DFT results

HfZr2N4(001) surface (Cmcm, orthorhombic); the study of adsorption in HSE06 (starting from r²SCAN's structures) (remark: at this coverage); HSE06 adsorption energy of H: -1.23 eV
FeCuBi2O6 (R3, rhombohedral), neutral v_O (3-fold site), 40 atoms/cell; DFT (r2SCAN) (remark: not the ground state; doubtful); total magnetic moment per cell: 14 μ_B; largest on-site spin moment: 3.732 μ_B
wurtzite-stannite CZSiS; DFT (r2SCAN); VB1–VB2 splitting: 0.11 eV
PaRu3Ga2 (P-3m1, trigonal); DFT (r2SCAN); ratio of absorption cross-section to particle volume for a small sphere suspended in water at wavelengths of 400 to 700 nm: 9.0 μm²/μm³; ratio of absorption cross-section to particle volume for a small sphere suspended in water at wavelengths of 700 to 1350 nm: 3.8 μm²/μm³
FeP3O9 (ferric metaphosphate) (P-1, triclinic); r²SCAN+U; Vzz(Fe): -5.80 ×10²¹ V/m²; EFG asymmetry parameter η at the Fe site: 0.71
WMo3Se8 (P-6m2); r²SCAN+rVV10; highest phonon frequency ω_max: 355 cm-1; average phonon wavenumber: 201 cm-1; Debye temp. (from avg. phonon frequency): 385 K; largest gap in the phonon spectrum: 0 cm-1; zero-point energy (ZPE): 37.3 meV/atom; constant-volume specific heat capacity at 298 K: 0.249 J/(g K)
CuFe5O8 (F-43m, cubic); r²SCAN+U (remark: may be too low, without LO-TO splitting); highest phonon frequency ω_max: 649 cm-1
Ni2SiO4 (Fd-3m); AM05; elastic constant C33: 347 GPa; elastic constant C44: 83.0 GPa; elastic constant C66: 83.0 GPa [observed: C44 = 106 GPa (single crystal, 293 K, Brillouin spectroscopy)]
KTbMo2O8 (Pbcn, orthorhombic); DFT (r2SCAN); minimum Mo–O interatomic distance: 1.72 Å; minimum Tb–O interatomic distance: 2.30 Å; minimum K–O interatomic distance: 2.71 Å
SbI3Br2Cl6 (P-1), at 3 GPa; r²SCAN+D3(BJ); lowest zone-center optical phonon frequency (negative if imaginary): 53.69 cm-1
Nb4BSe5 (C2/m, monoclinic); DFT (r2SCAN); ε′(633 nm): 3.1; imaginary part of the dielectric function at 633 nm: 18
Ni2Mn3O8 (C2/m, monoclinic), at 300 kelvin; r²SCAN+U; κL along a: 17 W/(m K); lattice thermal conductivity along the b axis: 32 W/(m K); lattice thermal conductivity κl in the c direction: 33 W/(m K)
Be2Ge2AsP3 (C2, monoclinic), Yb_Ge, at the chemical potential limit most favorable to the defect; r²SCAN with HSE06 band edges (remark: further charges may be stable); formation energy with the Fermi level at midgap: 2.39 eV
Sr4Cr3O10 (I4/mmm, tetragonal); r²SCAN+U; compression modulus: 158 GPa
LaIn5(BO3)6 (P-3, trigonal); DFT (r2SCAN); compression modulus: 164 GPa
Ba2YAlO5 (P2_1/c, monoclinic); DFT (r2SCAN); lattice vibrational free energy at 50 K: 56 meV/atom; lattice vibrational free energy at 100 K: 54 meV/atom; lattice vibrational free energy at 200 K: 40 meV/atom; lattice vibrational free energy at 298 K: 19 meV/atom; lattice vibrational free energy at 600 K: -86 meV/atom; lattice vibrational free energy at 1000 K: -280 meV/atom